Simulation summary

crystal & space group & case & theory & result & expt. \\
\hline
Sn2BaSb2 & R-3m & recoil-free γ-ray resonance absorption by antimony-121 & r2SCAN+rVV10 & isomer shift against InSb (Sb) 0.16 mm/s; quadrupole coupling (Sb) 4.76 mm/s; field gradient Vzz (Sb) -10.9 ×10²¹ V/m²; field gradient's asymmetry (Sb) 0.00 & - \\
VAl2MnSe5 & P3m1 & - & DFT-r2SCAN & density 4.42 g/cm³; cohesive energy 4.06 eV/atom & - \\
NiLa2O4 & P42/ncm & - & r2SCAN+U & mean on site force constant (La) 180 N/m; mean on site force constant (Ni) 260 N/m; mean on site force constant (O) 138 N/m & - \\
Ti3CN2 & Immm & - & DFT-PBEsol & resistivity at 300 K 13.6 μΩ cm & - \\
CrLa2N4 & Pnma & (100) surface, La termination above 2 N, N, Cr and LaN & DFT-r2SCAN & outer atoms move out from slab middle (La) -0.06 Å & - \\
Ti2AlN & P63/mmc & - & DFT-r2SCAN & volume 13.1 Å³ per atom & - \\
Sb2S3 & P21/m & - & DFT-HSE06 & volume 26.4 Å³ per atom & Sb2S3 (Pnma): volume = 24.41 Å³/atom (diffraction) \\
Al17Zn12 & I-43m & - & DFT-r2SCAN & interband ε2 (0.5 eV) 347; interband ε2 (0.75 eV) 221; interband ε2 (1 eV) 127; interband ε2 (1.25 eV) 78; interband ε2 (1.5 eV) 48; interband ε2 (2 eV) 25 & - \\